crystal & symmetry & system & theory & remark & result & measured \\
\hline
monoclinic RbTl$_2$CrCl$_6$ & P2$_1$/c & - & r2SCAN+U+rVV10 shifted to the HSE06 gap & - & principal refractive index at 589 nm (axis inclined 8° to c) 1.95; refractive index at 589 nm nearly parallel to a* 1.96; n$_b$(589 nm) 1.98 & - \\
monoclinic C$_{16}$H$_{12}$N$_8$PdPtS$_4$ & C2/m & - & r2SCAN+rVV10 shifted to the HSE06 gap & - & n$_b$(589 nm) 1.90; refractive index at 589 nm in a direction 28° from the a axis 2.33; principal refractive index at 589 nm (axis inclined 25° to c) 2.51 & - \\
monoclinic hafnium(IV) oxide & - & - & BEEF-vdW, with its ensemble's spread & - & ΔH$_f$ -3.50 eV/atom & formation enthalpy -1145 kJ/mol (298 K, Barin thermochemical tables) \\
CuP2S6 & C2/c & - & r²SCAN & - & 44 component of the elastic stiffness tensor in Voigt notation 22.1 GPa; 55 component of the elastic stiffness tensor in Voigt notation 20.0 GPa; 66 component of the elastic stiffness tensor in Voigt notation 21.9 GPa; 25 component of the elastic stiffness tensor in Voigt notation 5.7 GPa; 35 component of the elastic stiffness tensor in Voigt notation -4.5 GPa & - \\
cubic Cr$_3$Ir & Pm$\bar{3}$n & - & r²SCAN & - & lightness in the CIE L*a*b* color space 82; a* -1; yellowness (b*) 1; C* value in CIELAB color space 2 & - \\
orthorhombic Na$_2$LuMoO$_4$(PO$_4$) & Ibca & Mo$_{\mathrm{Lu}}$ & HSE06 & - & (2+/3+) thermodynamic transition level above the valence band edge 1.24 eV; (2+/3+) thermodynamic transition level below the conduction band edge 4.47 eV; (+/2+) thermodynamic transition level above the valence band edge 2.18 eV; (+/2+) thermodynamic transition level below the conduction band edge 3.53 eV; (0/+) thermodynamic transition level above the valence band edge 3.62 eV; (0/+) thermodynamic transition level below the conduction band edge 2.09 eV & - \\
Sc6As2P3Se & C2/m & - & r²SCAN & - & 46 component of the elastic stiffness tensor in Voigt notation -7.5 GPa & - \\
hexagonal NbMoSi & P$\bar{6}$2m & - & r²SCAN & - & Nb 4d PDOS at E$_F$ (states/eV/Nb atom) 0.29; Mo 4d PDOS at E$_F$ (states/eV/Mo atom) 0.65; Si 3p PDOS at E$_F$ (states/eV/Si atom) 0.090 & - \\
rhombohedral RaF$_4$ & R$\bar{3}$m & - & r2SCAN shifted to the HSE06 gap & - & n(0) 2.19; ion-clamped dielectric constant 4.78; birefringence in the long-wavelength limit 1.603; direct absorption edge (α = 1 μm⁻¹) 3.00 eV; theoretical E$_{onset}$ − E$_g$ 0.02 eV; direct absorption edge (α = 10 μm⁻¹) 3.00 eV & - \\
orthorhombic HfTiC$_2$ & Pmmn & - & GGA-PBEsol & - & average volume per atom 11.1 Å3/atom & - \\
monoclinic Sc$_5$SeS$_5$(001) surface & C2/m & terminated by a half-occupied layer of S over Sc, S and Sc & r²SCAN & - & outward displacement of the outermost S atoms relative to the slab centre -0.04 Å & - \\
triclinic Cs$_3$MnO$_3$ & P$\bar{1}$ & - & r²SCAN & - & ΔH$_f$ -1.65 eV/atom & - \\
rhombohedral BaRuO$_5$ & R$\bar{3}$c & - & r²SCAN & - & electric field gradient V$_{zz}$ at Ru -18.9 ×10²¹ V/m²; Ru-site field-gradient asymmetry parameter 0.01; magnitude of the Ru quadrupole coupling constant 211 MHz; highest pure quadrupole resonance frequency of ruthenium 63.2 MHz & - \\
orthorhombic Ga$_5$P$_3$Se$_2$S & Pmm2 & - & r²SCAN & - & ΔH$_f$ -0.62 eV/atom & - \\
triclinic C$_6$H$_{10}$N$_{18}$O$_2$ & P$\bar{1}$ & - & r2SCAN+rVV10 & - & E$_{hull}$ 364 meV per atom; E$_{coh}$ 4.43 eV/atom; ρ 1.74 g/cm³ & - \\
hexagonal BaCa$_2$Y$_6$O$_{12}$ & P$\bar{6}$ & electrons as charge carriers & r2SCAN + spin-orbit coupling & - & thermopower at 600 K for a doping level of 1e+18 cm⁻³ -620 μV/K; thermopower at 600 K for a doping level of 1e+19 cm⁻³ -422 μV/K; thermopower at 600 K for a doping level of 1e+20 cm⁻³ -226 μV/K; thermopower at 600 K for a doping level of 1e+21 cm⁻³ -27 μV/K & - \\
monoclinic CsTlGeSeS$_2$ & C2/m & - & r2SCAN+rVV10 & - & electric field gradient V$_{zz}$ at Ge 6.97 ×10²¹ V/m²; Ge-site field-gradient asymmetry parameter 0.86; magnitude of the Ge quadrupole coupling constant 33.0 MHz; highest pure quadrupole resonance frequency of germanium 5.16 MHz; electric field gradient V$_{zz}$ at Se 33.9 ×10²¹ V/m²; Se-site field-gradient asymmetry parameter 0.10 & - \\
rhombohedral Nb$_2$W$_3$Mo$_2$ & R$\bar{3}$m & - & PBEsol + spin-orbit coupling & - & critical temperature for superconductivity with Coulomb parameter μ* = 0.10 0.00 K; critical temperature for superconductivity with Coulomb parameter μ* = 0.16 0.00 K & - \\
Ca3La2N4 & C2/m & - & r²SCAN & - & nearest-neighbour bond length d(La–N) 2.34 Å; nearest-neighbour bond length d(Ca–N) 2.46 Å & - \\
rhombohedral Zr$_2$InC & R3m & - & PET-OMAD-S (machine-learned potential) & without LO-TO splitting & highest Γ-point phonon frequency 579 1/cm & - \\
monoclinic Pb$_4$Hf$_3$TiO$_{12}$ & Pm & - & r²SCAN & - & ΔH$_f$ -2.70 eV/atom & - \\
perovskite lanthanum rhodium oxide & - & non-spin-polarized & r²SCAN & - & theoretical minimum direct band gap 0.84 eV & LaRhO3 (perovskite, Pnma): band gap 1.6 eV (approximate value) \\
rhombohedral HgCd$_2$O$_3$ & R$\bar{3}$m & H$_{\mathrm{i}}$, reservoirs: phases into which the host would decompose & r2SCAN with HSE06 band edges & - & formation energy E$_f$ of the defect with charge 0 for a Fermi level at the top of the valence band 0.74 eV & - \\
Sc4TiAl3 & P4/mmm & - & r²SCAN & - & interband imaginary permittivity ε″ at 3 eV 14; interband imaginary permittivity ε″ at 5 eV 7.3 & - \\
orthorhombic Bi$_4$Se$_3$S$_3$ & Pmc2$_1$ & T/K = 300 & r2SCAN+rVV10 & - & cubic anharmonicity of the forces at classical thermal amplitudes as a percentage of the harmonic term 19; four-phonon share of heat-carrying phonon scattering in per cent 9; percent of lattice heat conduction due to interband phonon tunneling 18 & - \\
amorphous Mn60B31P9 & - & - & r²SCAN & a learned potential made the glass; this method failed its lab check & lattice component of the thermal conductivity at 300 K 0.72 W/m·K & - \\
tetragonal BeAl$_2$SiN$_4$ & I$\bar{4}$2m & Al$_{\mathrm{Be}}$ & HSE06 & - & (0/+) thermodynamic transition level above the valence band edge 4.62 eV; (0/+) thermodynamic transition level below the conduction band edge 0.07 eV & - \\
monoclinic Mg$_{16}$PdAl$_{12}$ & Cm & - & r²SCAN & - & resistivity × MFP, worst axis 21.0 ×10⁻¹⁶ Ω m² & - \\
cubic TlTaO$_3$ & Fd$\bar{3}$m & - & r²SCAN & - & average volume per atom 15.2 Å3/atom & - \\
hexagonal boron nitride (0001)/cuprite cuprous oxide (110) interface & - & - & r2SCAN+rVV10 with HSE06 band edges & - & VBO (BN − Cu$_2$O) -2.41 eV; CBO (BN − Cu$_2$O) 1.16 eV & - \\
monoclinic Ba$_2$Pd$_2$In$_3$ & C2/m & - & r²SCAN & - & K$_0$ 50 GPa & - \\
orthorhombic Fe$_3$CoB$_2$ & Fmm2 & - & MACE-MPA-0 (machine-learned potential) & - & ΔH$_f$ -0.30 eV/atom & - \\